DFT results

BaSrNb₂O₆ [P4/mmm, no. 123]
functional: r2SCAN
energy relative to the most stable decomposition products: 0 meV per atom

MnSbO₄ [P2₁/c, no. 14]
functional: r²SCAN+U
formation enthalpy: -1.8 eV per atom

Al4Se3S [P3m1], Zn substituting for Al (site 4 of 4), 1 in 16
functional: r²SCAN+D3(BJ)-ATM
computed largest gap near E_F: 1.122 eV
computed energy gap between occupied and unoccupied states: 0.000 eV

MnFeO₃ [Cc, no. 9], transition: Néel
functional: r²SCAN+U fit to orders, Monte Carlo
T_N from exchange constants fitted to spin-configuration energies: 470 K
experiment: MnFeO3 (Ia-3): Néel temperature 78 K

Mn₄FeCr₃F₂₀ [P-1, no. 2]
functional: r²SCAN+U
energy relative to the most stable decomposition products: 14 meV per atom

LaRu₃Ge₂ [P6/mmm, no. 191]
functional: r2SCAN
average volume per atom: 18 A^3/atom

Ga2PAs [P-4m2]
functional: PBEsol
Debye temperature (elastic): 377.7 K

CaB₆ [Pm-3m, no. 221]
functional: MACE-MPA-0 (machine-learned potential)
average volume per atom: 10 A^3/atom
experiment: volume 10.17 Å³/atom (diffraction)

Li–O complex in Al₂₀Ga₁₆N₃₆
functional: VASP (HSE06 on PBE+U geometries)
energy of the defect level above the VB edge: 1.131 eV
log10 of the hole-capture rate coefficient: -6.09 cm³/s
T_peak (DLTS): 482 K
electron capture coefficient (radiative): 0.178 10⁻¹³ cm³/s

Ca₂TiO₄ [Pmc2₁, no. 26]
functional: r2SCAN
ρ: 3.66 g/cm³
energy relative to the most stable decomposition products: 43 meV per atom
cohesive energy of the solid: 6.23 eV per atom

Ti2Au2Cd5 [I4/mmm]
functional: r²SCAN+rVV10
net magnetization: 0.0 μ_B/atom

NbMoS4 [Cm]
functional: PBE+D3(BJ)
lattice parameter a: 11.82 Å
b: 3.231 Å
cell parameter along the c axis: 5.606 Å
ρ: 4.980 g/cm³
mean nearest-neighbor separation: 2.416 Å
cell angle beta (conventional cell): 99.18 °

Ba₆Cr₂O₉ [R32, no. 155]
functional: r2SCAN
ρ: 5.32 g/cm³
cohesive energy of the solid: 5.22 eV per atom

Li₂CaHfF₈ [I-4, no. 82]
functional: r2SCAN
remark: without LO-TO splitting
highest optical phonon frequency at Γ: 532 1/cm

Cu₄TiSe₄ [I-42m, no. 121]
functional: r²SCAN+rVV10
incompressibility: 74 GPa

TlAg₄CuSe₃ [C2/m, no. 12]
functional: r2SCAN
ρ: 8.08 g/cm³
energy relative to the most stable decomposition products: 23 meV per atom
cohesive energy of the solid: 2.97 eV per atom